DFT results

The (C_Si–N_i) defect complex in 4H-SiC was studied in r2SCAN (remark: the host may rearrange around C_Si–N_i(+3); C_Si–N_i(+2) can rearrange into a lower defect; the host may rearrange around C_Si–N_i(+2); C_Si–N_i can rearrange into a lower defect), where its (+2/+3) thermodynamic transition level above the valence band edge equals -0.02 eV.
ZrO2 (space group P42/nmc) was studied in MS1, where its average volume per atom equals 11.5 Å³ per atom. Experimentally, it has a volume of 11.16 Å³/atom (diffraction).
Within r2SCAN, Mg3Rh2Au (space group Cmmm) is found to have an interband contribution to ε_2 at 0.5 eV of 44, an interband contribution to ε_2 at 0.75 eV of 39, an interband contribution to ε_2 at 1 eV of 38, an interband contribution to ε_2 at 1.25 eV of 31, an interband contribution to ε_2 at 1.5 eV of 26 and an interband contribution to ε_2 at 2 eV of 17.
Ca4Al6O12(SO4) (space group I-4) was studied in r2SCAN, where its Frohlich constant for electrons equals 3.42, its electron-polaron binding energy E_b equals 182 meV, its electron-polaron mass m_pol equals 1.1 m_0 and its average LO phonon energy equals 51 meV.
SbAs3Te6 (space group P21/m) ((001) in-plane biaxial strain of +3.6%) was studied in TM, where its electron band mass equals 0.16 m_0.
Within r2SCAN, Hf2CrAl3 (space group P63/mmc) is found to have a Fermi-level DOS projected onto Hf 5d orbitals (per eV per Hf atom) of 0.62, a Fermi-level DOS projected onto Cr 3d orbitals (per eV per Cr atom) of 0.75 and a Fermi-level DOS projected onto Al 3p orbitals (per eV per Al atom) of 0.14.
Within HSE06, MgCdSe2 (space group Pna21) is found to have an average volume per atom of 27.6 Å³ per atom.
A disordered solid solution of ScSb1−xAsx (x = 0.767) (space group Fm-3m) was studied in r2SCAN+rVV10, where its formation energy per atom equals -1.47 eV atom⁻¹.
Within MACE-MPA-0 (machine-learned potential), vanadium on the germanium site in GeAs2Te4 (space group R-3m) (1 in every 4 substituted) (remark: doubtful: it includes the strain energy of another functional's geometry) is found to have a substitution energy E_sub of 0.17 eV.
ferrobustamite (CaFeSi2O6) was studied in r2SCAN+U, where its asymptotic Curie temperature equals 4.2 K. Measurements on CaFeSi2O6 (hedenbergite, monoclinic pyroxene, C2/c) find a Curie-Weiss temperature of 35 K (magnetic susceptibility).
TiWMoCr (space group F-43m) was studied in r2SCAN, where its Fermi-level DOS including spin-orbit effects equals 0.80 per eV per atom.
Pb2MgO5 (space group Cmcm) was studied in r2SCAN shifted to the HSE06 gap, where its long-wavelength index of refraction equals 2.17, its electronic dielectric constant equals 4.72, its n at 589 nm equals 2.47, its long-wavelength Δn equals 0.090, its optical birefringence at 589 nm equals 0.084 and its threshold energy for direct absorption of 1 per micrometer equals 2.12 eV.